{"compound": "In5Ga2PSb6", "space_group": "R3m", "system": "+2% biaxial strain in the (0001) plane, other dimensions held", "method": "GGA-PBEsol", "energy relative to the unstrained cell [meV/atom]": 8.174, "mean in-plane stress, positive in tension [GPa]": 2.024}
{"compound": "Tm(SeO3)F", "space_group": "No. 14", "method": "r²SCAN", "highest polar longitudinal frequency [cm-1]": 876}
{"compound": "Cs2LiAlH6", "space_group": "No. 225", "method": "GGA-PBEsol", "mean electron effective mass [m_e]": 0.44}
{"compound": "Br3Cl", "space_group": "P-1", "method": "HSE", "calculated band gap [eV]": 2.94}
{"compound": "La4SnBi2", "space_group": "I-42d", "method": "GGA-PBEsol", "volume [Å³/atom]": 32.7}
{"compound": "monoclinic Bi2Te2O5(TeO3)2", "system": "N at the O position (NO), on the 4e position, fractional coordinates 0.37, 0.52, 0.04", "method": "r2SCAN with HSE06 band edges", "transition level above valence band (+3/+2) [eV]": 0.95, "transition level below conduction band (+3/+2) [eV]": 3.11}
{"compound": "cubic Sc2O3", "space_group": "No. 206", "system": "Sc self-interstitial (Sc(i)), in the growth limit that most favours this defect", "method": "r2SCAN with HSE06 band edges", "formation energy with Fermi level at valence band top (charge +3) [eV]": -9.10, "formation energy with Fermi level at valence band top (charge +2) [eV]": -5.30, "formation energy with Fermi level at valence band top (charge 0) [eV]": 4.21, "formation energy with Fermi level at valence band top (charge -1) [eV]": 9.43}
{"compound": "Ruddlesden-Popper Sr2TiO4", "space_group": "I4/mmm", "system": "N on O's site, site 4c at 0 0.5 0", "method": "HSE", "remark": "further charges may be stable", "transition level above valence band (+3/+2) [eV]": 1.11, "transition level below conduction band (+3/+2) [eV]": 2.41, "transition level above valence band (+2/+1) [eV]": 1.56, "transition level below conduction band (+2/+1) [eV]": 1.96, "transition level above valence band (+1/-1) [eV]": 1.60, "transition level below conduction band (+1/-1) [eV]": 1.92}
{"compound": "Li2AcReN4", "space_group": "No. 31", "method": "HSE", "calculated least direct gap [eV]": 3.60, "calculated band gap with spin-orbit coupling [eV]": 3.49, "calculated least direct gap with spin-orbit coupling [eV]": 3.59}
{"compound": "AgZr2S4", "space_group": "No. 227", "method": "r²SCAN", "elastic constant (C11) [GPa]": 102, "elastic constant (C12) [GPa]": 71.4, "elastic constant (C44) [GPa]": 24.5}
{"compound": "MnNiRhGa", "space_group": "No. 216", "method": "r²SCAN", "mean Bader charge (Mn) [e]": 0.76, "mean Bader charge (Ni) [e]": -0.24, "mean Bader charge (Rh) [e]": -0.92, "mean Bader charge (Ga) [e]": 0.40}
{"compound": "SnS2", "space_group": "No. 166", "method": "r2SCAN+rVV10", "rms displacement along one axis at 298 K (Sn) [Å]": 0.102, "rms displacement along one axis at 298 K (S) [Å]": 0.103}
{"compound": "LaV(PO4)2", "space_group": "No. 5", "method": "HSE", "calculated band gap [eV]": 3.45}
{"compound": "ZrSeS", "space_group": "Cm", "method": "rVV10", "calculated band gap [eV]": 0.50, "experiment": "ZrSeS (alloy, P-3m1): band gap 1.32 eV (optical absorption)"}
{"compound": "MgTi2Co3", "space_group": "P4/mmm", "method": "r²SCAN", "shear modulus [GPa]": 82.3, "Young's modulus [GPa]": 198, "Poisson ratio": 0.20, "density [g/cm³]": 6.10, "hydrostatic bulk modulus [GPa]": 110, "universal anisotropy index": 0.08}
{"compound": "Ni7ZnSb2As2", "space_group": "I4/mmm", "method": "r²SCAN", "plasma frequency [eV]": 3.86, "rms Fermi velocity [×10⁵ m/s]": 3.79, "resistivity times mean free path [×10⁻¹⁶ Ω m²]": 14.9, "lowest plasma frequency [eV]": 2.56, "highest plasma frequency [eV]": 4.37, "resistivity times mean free path along best axis [×10⁻¹⁶ Ω m²]": 11.8}